{"compound": "LaCuO3", "space_group": "Fd-3m", "method": "r²SCAN+U", "volume per atom [Å^3/atom]": 13.2, "expt.": "LaCuO3 (P4/mmm): volume 11.59 Å³/atom (diffraction)"}
{"compound": "K4Be3O5", "space_group": "C2/c", "system": "electrons", "method": "HSE06+SOC", "Seebeck coefficient at 900 K and a carrier concentration of 1e+18 cm⁻³ [μV K⁻¹]": -550, "Seebeck coefficient at 900 K and a carrier concentration of 1e+19 cm⁻³ [μV K⁻¹]": -353, "Seebeck coefficient at 900 K and a carrier concentration of 1e+20 cm⁻³ [μV K⁻¹]": -170}
{"compound": "Ce2PtP2O", "space_group": "C2/m", "method": "r2SCAN", "Ce-5d N(E_F) per eV per Ce atom": 0.18, "Ce-4f N(E_F) per eV per Ce atom": 2.45, "Pt-5d N(E_F) per eV per Pt atom": 0.16, "P-3p N(E_F) per eV per P atom": 0.13, "O-2p N(E_F) per eV per O atom": 0.017}
{"compound": "LaMg3Ru", "space_group": "P21/m", "method": "r2SCAN", "average Bader charge of La [e]": 0.98, "average Bader charge of Mg [e]": 0.72, "average Bader charge of Ru [e]": -3.15}
{"compound": "Ag2CuGeTe4", "space_group": "I-42m", "method": "LDA", "min. optical phonon freq. at Γ (imag. as negative) [cm⁻¹]": 46.92}
{"compound": "Ag5S2F", "space_group": "Cm", "method": "r2SCAN", "position of the reflectivity dip [nm]": 440, "reflectivity at the dip [%]": 26}
{"compound": "calcium pyrovanadate (100)/cadmium diphosphide (010) interface", "method": "r²SCAN+rVV10", "interface separation energy [J m⁻²]": 0.453, "minimum atom–atom distance between film and substrate [angstrom]": 2.28, "interfacial dipole [eV]": -0.180}
{"compound": "PtRu2O6", "space_group": "P-3m1", "method": "r2SCAN", "volume per atom [Å^3/atom]": 11.0}
{"compound": "Ba2Pt2InSn3", "space_group": "Cm", "method": "r2SCAN", "average atomic basin volume of barium from Bader analysis [Å^3]": 28.3, "average atomic basin volume of platinum from Bader analysis [Å^3]": 27.1, "average atomic basin volume of indium from Bader analysis [Å^3]": 26.3, "average atomic basin volume of tin from Bader analysis [Å^3]": 27.5}
{"compound": "Ca2Au2Bi", "space_group": "Cmmm", "method": "r²SCAN+rVV10", "ε_2 at 0.5 eV excluding the intraband (Drude) term": 7.8, "ε_2 at 0.75 eV excluding the intraband (Drude) term": 9.6, "ε_2 at 1 eV excluding the intraband (Drude) term": 14, "ε_2 at 1.25 eV excluding the intraband (Drude) term": 14, "ε_2 at 1.5 eV excluding the intraband (Drude) term": 14, "ε_2 at 2 eV excluding the intraband (Drude) term": 10}
{"compound": "Cs2Ni3F8", "space_group": "C2/m", "method": "r²SCAN+U", "electron occupation of the 5p subshell per cesium atom": 6.0, "centre of gravity of the occupied Cs 5p states with respect to the top of the valence band [eV]": -5.97, "electron occupation of the 3d subshell per nickel atom": 8.1, "centre of gravity of the occupied Ni 3d states with respect to the top of the valence band [eV]": -1.78, "electron occupation of the 2p subshell per fluorine atom": 5.8, "centre of gravity of the occupied F 2p states with respect to the top of the valence band [eV]": -2.84}
{"compound": "Mg4MnSe5", "space_group": "I-4", "method": "r²SCAN+rVV10 and HSE06", "stiffness coefficient c16 [GPa]": 7.3}
{"compound": "Ir4Ni3Ga", "space_group": "I4/mmm", "method": "MACE-MPA-0 (machine-learned potential)", "volume per atom [Å^3/atom]": 13.2}
{"compound": "TiPtSSe3", "space_group": "Pm", "system": "-0.75% biaxial strain in the (100) plane", "method": "r²SCAN+D3(BJ)", "min. optical phonon freq. at Γ (imag. as negative) [cm⁻¹]": 95.80}
{"compound": "Tl3AgF6", "space_group": "C2/m", "method": "HSE06", "calculated minimum vertical gap between the valence and conduction bands [eV]": 3.51, "calculated E_g (with SOC) [eV]": 3.47, "calculated minimum direct band gap with spin-orbit coupling [eV]": 3.47}
{"compound": "BaSrAuAl", "space_group": "R3m", "method": "r²SCAN+rVV10", "volume per atom [Å^3/atom]": 37.4}